| compound | symmetry | case | measured | method | remark | result |
|---|---|---|---|---|---|---|
| Ga1 N1 O1 Zn1 | Pca2$_{1}$, #29 | zinc vacancy, in equilibrium with the phases into which the crystal would decompose | - | r2SCAN with HSE06 band edges | - | formation energy ΔE$_{f}$ with the Fermi level at the center of the bandgap 4.40 eV |
| Ge3 Zn1 Zr5 | P6$_{3}$/mcm, #193 | - | - | r2SCAN meta-GGA | - | density of states at the Fermi level 0.64 per eV per atom |
| Ti2Be17 | R-3m | - | - | r2SCAN meta-GGA | - | ε$_{2}$^inter(3 eV) 13; ε$_{2}$^inter(5 eV) 10 |
| CaCo2C2 | I4/mmm | - | - | r2SCAN meta-GGA | - | second-order elastic constant C$_{11}$ 362 GPa; second-order elastic constant C$_{12}$ 128 GPa; second-order elastic constant C$_{13}$ 61.1 GPa; second-order elastic constant C$_{33}$ 214 GPa; second-order elastic constant C$_{44}$ 34.0 GPa; second-order elastic constant C$_{66}$ 197 GPa |
| ThNiSn | F-43m | - | - | r2SCAN meta-GGA | - | second-order elastic constant C$_{11}$ 227 GPa; second-order elastic constant C$_{12}$ 44.5 GPa; second-order elastic constant C$_{44}$ 36.1 GPa |
| As4 P1 Se3 Y8 | R$\bar{3}$m, #166 | neutral antisite arsenic on the selenium sublattice, 32-atom cell | - | r2SCAN+SOC | - | N(E) within ~0.4 eV of E$_{F}$ 0.253 states/eV per atom |
| Ag1 Ir1 Ru2 | Pmmm, #47 | - | - | optB88-vdW | - | N(E) within ~0.2 eV of E$_{F}$ 1.209 states/eV per atom; mean Fermi velocity ⟨v$_{F}$⟩ 3.273 10⁵ m/s |
| Cr1 Pt3 | Pmmn, #59 | - | Cr1 Pt3 (Pm-3m): ordered moment 2.88 μB (for Cr, polarized neutron diffraction) | DFT (PBEsol) | not the ground state | N(E) within ~0.2 eV of E$_{F}$ 1.325 states/eV per atom; spin polarization near the Fermi level 59.63 %; maximum atom-resolved spin moment 2.089 Bohr magnetons |
| Ir3Co2 | I4/mmm | - | - | DFT-LDA | - | N(E) within ~0.2 eV of E$_{F}$ 1.359 states/eV per atom; spin polarization near the Fermi level 0.81 %; maximum atom-resolved spin moment 0.906 Bohr magnetons |
| Au1 Pd4 Rh1 | C2/m, #12 | - | - | r2SCAN meta-GGA | - | 4d-projected electron count per Rh site in the occupied bands 8.2; Rh 4d-band center vs. E$_{F}$ (occupied states) -2.36 eV; 4d-projected electron count per Pd site in the occupied bands 9.3; Pd 4d-band center vs. E$_{F}$ (occupied states) -2.57 eV; 5d-projected electron count per Au site in the occupied bands 9.7; Au 5d-band center vs. E$_{F}$ (occupied states) -4.30 eV |
| Ga4 Hg1 Sb4 Te1 | R3m, #160 | antisite tellurium on the antimony sublattice, site 3a at 0 0 0.05 | - | r2SCAN+rVV10 with HSE06 band edges | - | (1+/0) level relative to the valence band maximum 0.57 eV; (1+/0) level's depth below the conduction band minimum 0.00 eV |
| Ag4 La11 Mg9 | Cmmm, #65 | - | - | r2SCAN meta-GGA | - | net spin moment 0.02 Bohr magnetons per atom |